Calculated properties

With r²SCAN, we obtain for HfN$_{6}$Ti$_{4}$V (space group P3m1) a lattice constant a of 3.021 Å, a lattice constant c of 14.72 Å, a density of 7.203 g/cm³ and a mean distance to the nearest neighbour of 2.122 Å.
With GGA-PBEsol, we obtain for Mn$_{3}$Ni$_{8}$Sc (space group P3m1) a lattice constant a of 4.674 Å and a lattice constant c of 7.602 Å.
With HSE, we obtain for SiSn (space group P4$_{3}$22) a lattice constant a of 6.005 Å, a lattice constant c of 5.949 Å, a density of 4.546 g/cm³, a mean distance to the nearest neighbour of 2.518 Å and a shortest distance between two atoms other than H of 2.431 Å.
With r²SCAN, we obtain for Zn substituting for Ga (site 1 of 3) in Ga3AlN3P (space group Pm) (1 in 12) a lattice constant a of 5.461 Å, a lattice constant b of 3.255 Å, a lattice constant c of 5.852 Å, a mean distance from the doped site to its 4 nearest neighbours of 2.104 Å and a change in volume per atom of -0.507 %.
Calculations on Zr3NbIn2C2 (space group P3m1) with r²SCAN yield a lattice constant a of 3.316 Å, a lattice constant c of 14.87 Å, a density of 7.276 g/cm³ and a mean distance to the nearest neighbour of 2.480 Å.
With r²SCAN, we obtain for CdHg$_{3}$S$_{2}$Te$_{2}$ (space group R3m) a lattice constant a of 4.422 Å, a lattice constant c of 43.41 Å, a density of 7.004 g/cm³ and a mean distance to the nearest neighbour of 2.659 Å.
Calculations on Pt$_{3}$Ru$_{4}$ (space group I4/mmm) with r²SCAN yield a lattice constant a of 2.711 Å, a lattice constant c of 27.26 Å, a density of 16.40 g/cm³ and a mean distance to the nearest neighbour of 2.644 Å.
With GGA-PBEsol, we obtain for CuInSeS (space group P1) a lattice constant a of 6.881 Å, a lattice constant b of 6.886 Å, a lattice constant c of 7.989 Å, a density of 5.373 g/cm³, a mean distance to the nearest neighbour of 2.354 Å and a mean distance from Se to its 4 nearest neighbours of 2.518 Å.
Calculations on RhPdZnAl (space group P4mm) with r²SCAN yield a lattice constant a of 3.021 Å, a lattice constant c of 5.957 Å, a density of 9.213 g/cm³, a mean distance to the nearest neighbour of 2.582 Å and a shortest distance between two atoms of 2.545 Å.
With optB88-vdW, we obtain for full-Heusler GaMn$_{2}$V a lattice constant a of 5.800 Å. In experiments on GaMn2V (Fm-3m), a = 6.095 Å (diffraction).
Calculations on Co substituting for Al in γ′-Ni3Al (space group Pm-3m) (1 in 8) with r²SCAN yield a lattice constant a of 3.521 Å, a mean distance from the doped site to its 12 nearest neighbours of 2.466 Å and a change in volume per atom of -0.384 %.
With r²SCAN, we obtain for In$_{2}$N$_{7}$Sc$_{2}$Y$_{3}$ (space group I4/mmm) a lattice constant a of 3.362 Å, a lattice constant c of 32.91 Å, a density of 6.110 g/cm³ and a mean distance to the nearest neighbour of 2.281 Å.